First-principles data

## ordered Rb$_{0.5}$Na$_{0.5}$InI$_{4}$ (P$\bar{3}$, #147)
r2SCAN+rVV10 results
formation enthalpy: -0.94 eV atom⁻¹

## CoPd$_{2}$F$_{9}$ (C2, #5)
r2SCAN+U results
hull distance: 67 meV/atom
mass density: 4.90 g/cm3

## CsCd4P3 (P4/mmm)
DFT-PBEsol results
m$_{e}$*: 0.25 m_e

## C$_{7}$H$_{12}$O$_{4}$ (C2, #5)
hybrid DFT (HSE06) results
calculated bandgap energy: 5.87 eV

## Sn$_{3}$PtS$_{3}$Se$_{5}$ (P3m1, #156)
hybrid DFT (HSE06) results
calculated E$_{g}$ (direct): 1.557 eV
m$_{h}$* (harmonic average over directions): 1.084 m_e

## CdCN$_{2}$ (R$\bar{3}$m, #166), electrons as charge carriers
r2SCAN + SOC results
Seebeck coefficient α for a doping density of 1e+18/cm³ at 300 K: -496 uV/K
Seebeck coefficient α for a doping density of 1e+19/cm³ at 300 K: -307 uV/K
Seebeck coefficient α for a doping density of 1e+20/cm³ at 300 K: -162 uV/K
Seebeck coefficient α for a doping density of 1e+21/cm³ at 300 K: -54 uV/K

## Li$_{4}$Zn(NH$_{2}$)$_{6}$ (C222$_{1}$, #20)
DFT (r2SCAN) results
mean on-site force constant Φ$_{ii}$ of Li: 76 N/m
mean on-site force constant Φ$_{ii}$ of Zn: 181 N/m
mean on-site force constant Φ$_{ii}$ of N: 549 N/m
mean on-site force constant Φ$_{ii}$ of H: 256 N/m

## Ag$_{3}$V$_{4}$S$_{8}$ (Cm, #8)
r2SCAN shifted to the HSE06 gap results
b-axis refractive index at 589 nm: 2.25
refractive index n for 589 nm light polarised at 24° to the c axis: 3.48
principal refractive index at 589 nm (54° from a): 3.76

## orthorhombic perovskite KNbO$_{3}$
r2SCAN+rVV10 results
mass density: 4.65 g/cm3
signed distance to the hull of all other phases (positive above): -90 meV/atom
E$_{coh}$: 6.06 eV atom⁻¹
measured: density 4.59 g/cm³ (298 K)

## RaSr$_{4}$Ti$_{5}$O$_{15}$ (P4/mmm, #123)
DFT (r2SCAN) results
m* of holes parallel to the (001) plane: 2.1 m_e
effective mass of holes in the c direction: 2.6 m_e

## ordered Cd$_{0.2}$Zn$_{0.8}$O (I$\bar{4}$m2, #119), p-type carriers
HSE06 + SOC results
Seebeck coefficient α for a doping density of 1e+18/cm³ at 300 K: 662 uV/K
Seebeck coefficient α for a doping density of 1e+19/cm³ at 300 K: 465 uV/K
Seebeck coefficient α for a doping density of 1e+20/cm³ at 300 K: 274 uV/K
Seebeck coefficient α for a doping density of 1e+21/cm³ at 300 K: 106 uV/K

## Cr$_{2}$AlC (R3m, #160)
DFT (r2SCAN) results
upper limit of the phonon spectrum: 705 cm^-1
DOS-weighted average phonon frequency ω$_{av}$: 358 cm^-1
Debye temperature from the mean lattice vibrational frequency: 687 K
width of the largest phonon bandgap: 172 cm^-1
E$_{ZPE}$: 66.6 meV/atom
isochoric specific heat capacity (298 K): 0.539 J/(g K)
measured: Cr2AlC (P63/mmc): Debye temperature 644 K (polycrystal, from elastic constants, ultrasonic speeds of sound)

## Ca$_{2}$CdAs$_{2}$ (Cmc2$_{1}$, #36)
r2SCAN+rVV10 results
isochoric specific heat capacity (298 K): 0.348 J/(g K)

## Hg$_{2}$GeO$_{4}$ (Fddd, #70), (010) facet, 2 O termination above Hg, from the bulk band edges
DFT (r2SCAN) results
surface EA: 5.75 eV

## Fe3Rh (P4/mmm)
r2SCAN + SOC results
spin magnetization μ₀M: 2.23 T
measured: Fe0.75Rh0.25 (alloy): saturation moment per atom 2.39 μB (0 K)

## 65.1ZnO-16.3In$_{2}$O$_{3}$-18.6SiO$_{2}$ glass (mol%)
r2SCAN with HSE06's shift results
remark: a learned potential made the glass
n at 633 nm: 1.948

## PtRhF6 (C2)
DFT (r2SCAN) results
mean Pt Bader volume: 14.3 Å3
mean Rh Bader volume: 11.8 Å3
mean F Bader volume: 11.9 Å3

## CoAsS (Pmn2$_{1}$, #31), p-type carriers
r2SCAN + SOC results
remark: The undoped crystal's own electrons and holes change the coefficient by 10 μV/K or more up to 10¹⁹ per cm³ at 300 K, up to 10²⁰ at 600 K and up to 10²⁰ at 900 K, and the second set's often at heavier doping and lower temperature too. Those values hang on the gap, and on giving electrons and holes the same relaxation time. r2SCAN usually makes a gap too narrow. HSE06 gives these bands a gap of 0.78 eV
Seebeck coefficient α for a doping density of 1e+18/cm³ at 600 K: 39 uV/K
Seebeck coefficient α for a doping density of 1e+19/cm³ at 600 K: 66 uV/K
Seebeck coefficient α for a doping density of 1e+20/cm³ at 600 K: 137 uV/K
Seebeck coefficient α for a doping density of 1e+21/cm³ at 600 K: 43 uV/K

## CaMnSe$_{2}$ (P3m1, #156)
DFT (r2SCAN) results
atomic volume: 26.2 Å^3/atom

## RbVOBr$_{4}$ (C2, #5)
DFT (r2SCAN) results
remark: doubtful
average high-frequency dielectric constant: 3.939
n$_{∞}$ (orientational average): 1.985

## Ba$_{2}$CuAu$_{4}$Ga$_{3}$ (P$\bar{4}$m2, #115)
DFT (r2SCAN) results
first-neighbor distance r(Au–Ga): 2.64 Å
first-neighbor distance r(Cu–Au): 2.65 Å
first-neighbor distance r(Ba–Cu): 3.45 Å

## Ti4Ta4W3 (C2/m)
DFT (r2SCAN) results
density of states at the Fermi energy including spin-orbit interaction: 0.89 per eV per atom
cohesive energy including spin-orbit coupling: 6.50 eV atom⁻¹

## CaCdSi$_{2}$P$_{4}$ (C2, #5)
DFT (r2SCAN) results
magnetic moment per atom: 0.00 μB per atom

## CaCuAs (P6$_{3}$/mmc, #194)
r2SCAN+rVV10 results
K$_{0}$: 73 GPa

## Li$_{2}$Pt$_{3}$B (P4$_{3}$32, #212)
B3LYP results
formation enthalpy: -0.73 eV atom⁻¹

## MgSO4 (Pnma), (110) surface, ending in O over O
DFT (r2SCAN) results
shift of the outer O atoms toward the vacuum, relative to the slab midplane: 0.10 Å

## PbSnZnSe$_{3}$ (I4mm, #107)
DFT-PBEsol results
formation enthalpy: -0.40 eV atom⁻¹

## Cu$_{3}$Ta$_{7}$O$_{19}$ (P6$_{3}$/m, #176), p-type carriers
r2SCAN + SOC results
remark: The undoped crystal's own electrons and holes change the coefficient by 10 μV/K or more up to 10¹⁸ per cm³ at 900 K, and the second set's often at heavier doping and lower temperature too. Those values hang on the gap, and on giving electrons and holes the same relaxation time. r2SCAN usually makes a gap too narrow. In the DFT code and without spin-orbit coupling, HSE06 gives these bands a gap of 2.45 eV
Seebeck coefficient α for a doping density of 1e+18/cm³ at 900 K: 645 uV/K
Seebeck coefficient α for a doping density of 1e+19/cm³ at 900 K: 602 uV/K
Seebeck coefficient α for a doping density of 1e+20/cm³ at 900 K: 405 uV/K
Seebeck coefficient α for a doping density of 1e+21/cm³ at 900 K: 206 uV/K

## Ca$_{2}$MnIr$_{2}$ (Immm, #71)
DFT (r2SCAN) results
calculated bandgap energy: 0.00 eV

## CdI2-type SiS$_{2}$, +2.25% uniaxial strain along [11-20], other dimensions held
HSE06+D3(BJ) results
wavenumber of the lowest-lying optical phonon at the Brillouin zone centre (negative if imaginary): 245.8 cm^-1

## RbP$_{3}$O$_{8}$ (P$\bar{3}$, #147)
r2SCAN for the defects, against the other code's G0W0 band edges results
p-type pinning energy E$_{pin}$(p) − E$_{VBM}$(G₀W₀): 2.02 eV
E$_{CBM}$(G0W0) − E$_{F}$ at the n-type doping limit: 3.29 eV

## C$_{8}$H$_{18}$N$_{2}$NiO$_{6}$ (P2$_{1}$, #4)
r2SCAN+rVV10 results
energy separation between the spin-up and spin-down valence band maxima: 0.22 eV
E$_{CBM}$(opposite spin) − E$_{CBM}$: 0.95 eV